DFT results

According to DFT-PBEsol, L21 AlCu2Ti (ε_biax = +0.8% in the (001) plane) has a near-Fermi-level density of states (DOS, window half-width ≈ 0.2 eV) of 0.425 states/eV per atom, a mean Fermi velocity ⟨vF⟩ of 4.941 10⁵ m/s, an E(ε) − E(0) of 0.567 meV/atom and a mean biaxial stress (tension positive) of 1.006 GPa.
According to DFT-r2SCAN, trigonal Sn4CuAg2Co (P3m1, No. 156) has a near-Fermi-level density of states (DOS, window half-width ≈ 0.2 eV) of 0.399 states/eV per atom.
At the DFT (LDA) level, tetragonal Mn4Fe (I4/m, No. 87) (remark: not the ground state; doubtful) shows a near-Fermi-level density of states (DOS, window half-width ≈ 0.2 eV) of 1.496 states/eV per atom.
At the DFT (LDA) level, orthorhombic Al2ZnPt5 (Cmmm, No. 65) shows a near-Fermi-level density of states (DOS, window half-width ≈ 0.2 eV) of 0.166 states/eV per atom.
According to DFT-HSE06, rhombohedral Zn3Ca2Sr2 (R-3m, No. 166) has a near-Fermi-level density of states (DOS, window half-width ≈ 0.2 eV) of 0.559 states/eV per atom.
At the DFT-HSE06 level, Au3Mg4 (I4/mmm) (+2.4% biaxial strain in the (110) plane) shows a near-Fermi-level density of states (DOS, window half-width ≈ 0.2 eV) of 0.275 states/eV per atom, an E(ε) − E(0) of 9.296 meV/atom and a mean biaxial stress (tension positive) of 3.019 GPa.
According to DFT-r2SCAN, monoclinic AgPdF4 (C2/m, No. 12) has a near-Fermi-level density of states (DOS, window half-width ≈ 0.2 eV) of 0.337 states/eV per atom, a shear modulus (VRH average) of 12.51 GPa, a polycrystalline Young's modulus (Hill) of 35.44 GPa, a Poisson's ratio (Hill) of 0.416, an isotropic aggregate VP of 3.987 km s⁻¹ and a vt (polycrystal) of 1.509 km s⁻¹.
At the v2-sregTM level, Hf3TiCN3 (P3m1) shows a near-Fermi-level density of states (DOS, window half-width ≈ 0.2 eV) of 0.271 states/eV per atom.
At the DFT (LDA) level, orthorhombic chrome carbide (Cmcm, No. 63) (ε_biax = +3% in the (001) plane) shows a near-Fermi-level density of states (DOS, window half-width ≈ 0.2 eV) of 0.773 states/eV per atom.
At the DFT-PBEsol level, a (110)-oriented film of ordered Mg0.8Zn0.2Ag (~9 Å thick, outermost Mg replaced by In) (remark: doubtful) shows a near-Fermi-level density of states (DOS, window half-width ≈ 0.2 eV) of 0.353 states/eV per atom.
At the DFT-r2SCAN level, tetragonal Ga4V2Ca (I4/mmm, No. 139) shows a near-Fermi-level density of states (DOS, window half-width ≈ 0.2 eV) of 0.586 states/eV per atom.
At the DFT-r2SCAN level, a 2D form of americium oxychloride (remark: doubtful) shows a near-Fermi-level density of states (DOS, window half-width ≈ 0.2 eV) of 0.532 states/eV per atom and an electron spin polarization in an energy window around EF of 100 %.
According to mTASK, hexagonal magnesium silicide (P-62m, No. 189) has a near-Fermi-level density of states (DOS, window half-width ≈ 0.2 eV) of 0.091 states/eV per atom.
According to DFT-PBEsol, orthorhombic Al6Cu2YLa (Amm2, No. 38) has a near-Fermi-level density of states (DOS, window half-width ≈ 0.2 eV) of 0.260 states/eV per atom.
At the DFT-HSE06 level, tetragonal CoHf2Ge2 (P4/mbm, No. 127) shows a near-Fermi-level density of states (DOS, window half-width ≈ 0.2 eV) of 0.362 states/eV per atom.
According to DFT-r2SCAN, tetragonal Co2TiTa (P4/mmm, No. 123) (uniaxial strain ∥ [001]: -4.5%, transverse dimensions constant) has a near-Fermi-level density of states (DOS, window half-width ≈ 0.2 eV) of 1.108 states/eV per atom, a mean Fermi velocity ⟨vF⟩ of 3.517 10⁵ m/s, an E(ε) − E(0) of 27.83 meV/atom and a σ_uniaxial (tensile > 0) of -15.79 GPa.
According to DFT-r2SCAN, tetragonal Al4CoIr5 (P4/mmm, No. 123) has a near-Fermi-level density of states (DOS, window half-width ≈ 0.2 eV) of 0.276 states/eV per atom, an electron spin polarization in an energy window around EF of -40.79 % and a maximum local spin moment of 2.213 Bohr magnetons.
At the DFT-r2SCAN level, tetragonal Cr2LaSi2 (I4/mmm, No. 139) (-0.8% strain applied along the [110] axis) shows a near-Fermi-level density of states (DOS, window half-width ≈ 0.2 eV) of 0.450 states/eV per atom, a maximum local spin moment of 3.445 Bohr magnetons, an E(ε) − E(0) of 0.601 meV/atom and a σ_uniaxial (tensile > 0) of -1.277 GPa.
According to DFT-PBEsol, cubic SnZn3O (Pm-3m, No. 221) has a near-Fermi-level density of states (DOS, window half-width ≈ 0.2 eV) of 0.392 states/eV per atom.
According to DFT (LDA), cubic FeRuNbSc (F-43m, No. 216) has a near-Fermi-level density of states (DOS, window half-width ≈ 0.2 eV) of 0.290 states/eV per atom and a mean Fermi velocity ⟨vF⟩ of 3.109 10⁵ m/s.
At the r2SCAN+rVV10 level, gamma′-tetracobalt nitride (ε_biax = -3% in the (111) plane) shows a near-Fermi-level density of states (DOS, window half-width ≈ 0.2 eV) of 0.763 states/eV per atom, an electron spin polarization in an energy window around EF of -73.21 %, a maximum local spin moment of 2.100 Bohr magnetons, an E(ε) − E(0) of 16.82 meV/atom and a mean biaxial stress (tension positive) of -11.05 GPa. Measurements on Co4N (Pm-3m) find an ordered moment of 1.75 μB (film, for Co, 17 K, polarised neutron reflectivity at 0.5 T).
At the DFT-r2SCAN level, Ti2CO (I41/amd) shows a near-Fermi-level density of states (DOS, window half-width ≈ 0.2 eV) of 0.372 states/eV per atom.
According to SCAN, hexagonal In2PtMg6 (P-62m, No. 189) (remark: doubtful) has a near-Fermi-level density of states (DOS, window half-width ≈ 0.2 eV) of 0.314 states/eV per atom.
At the MGGAC level, monoclinic Pd4HfLu3 (Cm, No. 8) (+0.8% strain applied along the [001] axis) shows a near-Fermi-level density of states (DOS, window half-width ≈ 0.2 eV) of 0.556 states/eV per atom.